[experimental] NiSe2 (penroseite, pyrite type, Pa-3, 12 atoms per cell): conventional cell volume = 212 Å³
[experimental] Gd2CoAl4Ge2 (I4/mmm, Z = 2, 295 K, powder X-ray diffraction): conventional cell volume = 335 Å³
[experimental] FeCO3 (siderite, R-3c, hexagonal axes, 30 atoms per cell, powder, natural mineral in iron ore, XRD Rietveld refinement): conventional cell volume = 294 Å³
[experimental] ZrSiO4 (I41/amd, 24 atoms per cell, diffraction): conventional cell volume = 261 Å³
[experimental] K2ThAs2O8 (P21/c, 52 atoms per cell, 293 K, diffraction): conventional cell volume = 782 Å³
[experimental] AuMg (cP2, Pm-3m, Z = 1): conventional cell volume = 35 Å³